r²SCAN gives C1 Ru2 Y1 Zn2 (#123) an energy of formation of -0.35 eV/atom. r²SCAN gives the (310) face of Ag3 O12 Ta4 (#204) a surface energy of 1.18 J/m2. r²SCAN and HSE06 predicts that Al1 Mn1 Nd3 S7 (#173) (remark: signs depend on the cell's orientation) has a piezoelectric stress coefficient (e14) of -0.04 C/m², a piezoelectric stress coefficient (e15) of 0.06 C/m², a piezoelectric stress coefficient (e31) of 0.07 C/m² and a piezoelectric stress coefficient (e33) of -1.60 C/m². PET-MAD-S 1.6+D3(BJ) (machine-learned potential) gives C12H4F4At2O2 (#2) a bulk modulus of 13 GPa. PBEsol gives Ag1 In2 Na1 Te4 (#121) an energy of formation of -0.34 eV/atom. r²SCAN+rVV10 predicts that La2 S6 Tl3 U1 (#12) has an energy above hull of 58 meV/atom, a cohesive energy of 4.93 eV/atom, a density of 6.46 g/cm³ and a formation energy with spin-orbit coupling of -1.551 eV/atom. PET-OMat-S (machine-learned potential) predicts that anatase TiO2 (#141) (under biaxial strain of +1.6% in the (001) plane) has an energy relative to the unstrained cell of 5.311 meV/atom and a mean in-plane stress, positive in tension of 4.399 GPa. r²SCAN+rVV10 and r²SCAN gives La4 N2 S1 Te2 (#12) a mean longitudinal polar phonon of 35 meV. r²SCAN+U shifted to the HSE06 gap gives As1 Cr1 O4 (#109) a computed onset above band gap of 1.05 eV, an onset of direct absorption at 10 per μm of 4.79 eV, a direct absorption at 589 nm of 0.00 per μm and an efficiency of an ideal solar cell 0.5 μm thick by direct absorption of 3.0 %. RPA@r²SCAN gives Mo2 Ta1 Ti1 (#216) an energy of formation of -0.04 eV/atom. HSE06 predicts that Al2 Se4 Te1 (#87) has an energy of formation of -0.71 eV/atom. r²SCAN gives Al1 N1 a rms displacement along one axis (N, 0 K) of 4.7 pm, a rms displacement along one axis (N, 300 K) of 5.8 pm, a rms displacement along one axis (Al, 0 K) of 4.1 pm and a rms displacement along one axis (Al, 300 K) of 5.5 pm. r²SCAN predicts that Cr2 Na2 Pu1 S6 (#12) has a mean electron mass of 3.40 m_e. In experiments on Cu2ZnSnS4 (I-4), the volume is 20.02 Å³/atom (293 K, diffraction). r²SCAN predicts that Cu2ZnSnS4 (I-4) has a volume of 19.8 Å³/atom. r²SCAN gives ordered Cd0.25Zn0.75S0.75Se0.25 (#160) a volume of 17.9 Å³/atom. r²SCAN+U predicts that Ca2Mn2O5 (Cm) has a volume of 12.3 Å³/atom. r²SCAN+rVV10 gives SiTe2 (P-3m1) an exfoliation energy of 18.6 meV/Å², an exfoliation energy of 77 meV/atom, a layer states at Fermi level of 0.52 per eV per atom, a layer work function of 5.07 eV and a layer thickness between outermost nuclei of 3.21 Å. r²SCAN with spin–orbit coupling gives holes in BaPdS2 (Cmcm) (remark: The undoped crystal's own electrons and holes change the coefficient by 10 μV/K or more up to 10¹⁸ per cm³ at 300 K, up to 10¹⁹ at 600 K and up to 10²⁰ at 900 K, and the second set's often at heavier doping and lower temperature too. Those values, of which some even have their sign reversed, hang on the gap, and on giving electrons and holes the same relaxation time. r2SCAN usually makes a gap too narrow. HSE06 gives these bands a gap of 1.19 eV) a Seebeck coefficient at 600 K (doping 1e+18 per cm³) of -93 μV/K, a Seebeck coefficient at 600 K (doping 1e+19 per cm³) of 152 μV/K, a Seebeck coefficient at 600 K (doping 1e+20 per cm³) of 311 μV/K and a Seebeck coefficient at 600 K (doping 1e+21 per cm³) of 125 μV/K. In the lab, unstrained CdS (P63mc) shows an electron mobility of 0.034 m²/(V s) (300 K, pure). In the lab, unstrained CdS (wurtzite, P63mc) shows a hole mobility of 50 cm²/(V s) (300 K). PBEsol on HSE06 bands with spin–orbit coupling predicts that rock-salt CdS (Fm-3m) (-1% biaxial strain in the (001) plane) has an electron mobility at 300 K (mean over directions) of 197.0 cm²/(V s), an electron mobility at 300 K (in the strained plane, on average) of 189.8 cm²/(V s), an electron mobility at 300 K (normal to the strained plane) of 211.6 cm²/(V s), a hole mobility at 300 K (mean over directions) of 34.40 cm²/(V s), a hole mobility at 300 K (in the strained plane, on average) of 49.04 cm²/(V s) and a hole mobility at 300 K (normal to the strained plane) of 5.103 cm²/(V s). r²SCAN gives C1 P1 Y3 (#63) a cohesive energy of 5.62 eV/atom and a density of 4.87 g/cm³. r²SCAN+rVV10 shifted to the HSE06 gap gives Ag2 As1 K1 S1 Se3 (#8) a refractive index at long wavelengths of 2.64, an electronic permittivity of 6.98, a refractive index at 589 nm of 3.26, a birefringence at long wavelengths of 0.288, a birefringence at 589 nm of 0.636 and an onset of direct absorption at 1 per μm of 2.04 eV. r²SCAN+rVV10 gives Fm-3m PbS(111) on P63mc CdS(0001)A (remark: this method missed its lab check) a valence offset (film less substrate) of 1.49 eV and a conduction offset (film less substrate) of 0.14 eV. r²SCAN gives B2 C2 Ho1 (#127) a bulk modulus of 191 GPa. SevenNet-l3i5 (machine-learned potential) predicts that O6 Pb1 Sc2 Sn1 (#146) has a lowest optical phonon at the zone centre (negative if imaginary) of 76.79 cm⁻¹. r²SCAN gives As1 Co1 Rh1 (#62) a field gradient Vzz (As) of -5.00 ×10²¹ V/m², a field gradient's asymmetry (As) of 0.08, a quadrupole coupling size (As) of 37.6 MHz and a highest NQR line (As) of 18.8 MHz. r²SCAN gives Cu1 Ni7 Rh2 (#2) a states at the Fermi level per eV per atom of its element (Ni 3d) of 0.92, a states at the Fermi level per eV per atom of its element (Rh 4d) of 0.76 and a states at the Fermi level per eV per atom of its element (Cu 3d) of 0.22. r²SCAN with HSE06 band edges predicts that Ba on K's site in KTaP2O6(P2O7) (P212121) (in the growth that favours it most) (remark: further charges may be stable) has a formation energy with Fermi level at valence band top (charge +1) of -4.05 eV and a formation energy with Fermi level at valence band top (charge 0) of 0.03 eV. r²SCAN predicts that Ca2FeNi3Ge4 (P-4m2) has an electrons per atom (filled shells, Fe 3d) of 6.7, a band centre from the Fermi level (filled shells, Fe 3d) of -2.74 eV, an electrons per atom (filled shells, Ni 3d) of 8.9, a band centre from the Fermi level (filled shells, Ni 3d) of -2.03 eV, an electrons per atom (filled shells, Ge 4s) of 1.5 and a band centre from the Fermi level (filled shells, Ge 4s) of -8.92 eV. r²SCAN+rVV10 gives C12H12CdN10O2 (P21/c) an exfoliation energy without relaxing the layer of 56.7 meV/Å², a layer spacing in the crystal of 6.29 Å and a shortest contact between layers of 1.75 Å. r²SCAN+rVV10 predicts that Ba1 Na2 Sb2 Zn1 (#26) has a field gradient Vzz (Ba) of 5.87 ×10²¹ V/m², a field gradient's asymmetry (Ba) of 0.58, a quadrupole coupling size (Ba) of 33.5 MHz, a highest NQR line (Ba) of 17.7 MHz, a field gradient Vzz (Zn) of 3.08 ×10²¹ V/m² and a field gradient's asymmetry (Zn) of 0.92. PBEsol predicts that a (111) film of NbW (about 7 Å thick, with Mo for the outermost Nb) has a density of states within about 0.2 eV of the Fermi level of 0.949 states/eV per atom. r²SCAN+rVV10 predicts that RbGdZnS3 (Cmcm) has an electron mass (along a) of 1.0 m_e, an electron mass (along c) of 2.3 m_e and an electron mass (along b) of 3.7 m_e.